Co$_2$Pt$_3$Ni$_2$ [I4mm, No. 107] was studied in HSE06 (remark: doubtful: the cell isn't fully relaxed), where its volume per atom equals 13.4 Å³/atom.
Within r2SCAN with HSE06 band edges, the F self-interstitial in tetragonal lanthanum oxyfluoride (remark: further charges may be stable) is found to have a zero-phonon transition energy for electron capture by the q = 0 defect of 5.25 eV, a Franck–Condon shift for electron capture at charge 0 of 1.70 eV, an average phonon energy for electron capture in charge state 0 of 49 meV, a lower bound on the Huang–Rhys factor S for electron capture in charge state 0 of 34.9, a classical electron capture barrier ΔE$_b$ (initial charge 0) of 1.84 eV and an emission peak energy for radiative electron capture in charge state 0 of 3.54 eV.
Within r2SCAN+rVV10, C12H12ClFN2O3 [P-1] is found to have an occupation n_2p per N atom of 3.2, an occupied N 2p band center relative to the valence band maximum of -5.88 eV, an occupation n_3p per Cl atom of 5.1, an occupied Cl 3p band center relative to the valence band maximum of -2.97 eV, an occupation n_2p per F atom of 5.2 and an occupied F 2p band center relative to the valence band maximum of -6.42 eV.
Within r2SCAN, dicalcium ruthenate (Ca$_2$RuO$_4$) [Pbca, No. 61] is found to have a Néel temperature T$_N$ of 43 K, a mean-field estimate of the ordering temperature of 62 K, a Curie–Weiss temperature of -54 K, an energy width of the spin-wave spectrum of 21 meV, a maximum magnon velocity of 8.0 km s⁻¹ and a lowest magnon velocity of 3.7 km s⁻¹. In experiments on it, the Néel temperature is 113 K (from the magnetic susceptibility, on a single crystal).